BiGaO3 (P21/c) was studied in r2SCAN, where its volume equals 14.3 Å³ per atom. Within r2SCAN, Sc2MoMn3 (C2/m) is found to have a volume of 16.9 Å³ per atom. Within r2SCAN, Ag5BiS4 (Immm) is found to have a volume of 21.6 Å³ per atom. Within PBEsol, CaFeCoSi2 (I-4m2) is found to have a volume of 14.7 Å³ per atom. Rb2GeTeO6 (R3) was studied in r2SCAN, where its volume equals 15.5 Å³ per atom. Within r2SCAN, Y2Ti3Si4 (P21/c) is found to have a volume of 17.9 Å³ per atom. Pm3SmO6 (R-3) was studied in r2SCAN, where its volume equals 16.7 Å³ per atom. Within LDA, GaAlP2 (P-4m2) (-1.6% biaxial strain in the (110) plane) is found to have a volume of 19.7 Å³ per atom. Within r2SCAN+rVV10, C12H10N2S2 (P21) is found to have a volume of 10.8 Å³ per atom. Zn2SiO4 (Pbam) was studied in r2SCAN, where its volume equals 9.1 Å³ per atom. Experiment gives Zn2SiO4 (R-3) a volume of 12.42 Å³/atom (diffraction). CaY2Al6 (P6/mmm) was studied in r2SCAN, where its volume equals 21.4 Å³ per atom. Within r2SCAN+rVV10, TaOCl3 (P42/mnm) is found to have a volume of 22.6 Å³ per atom.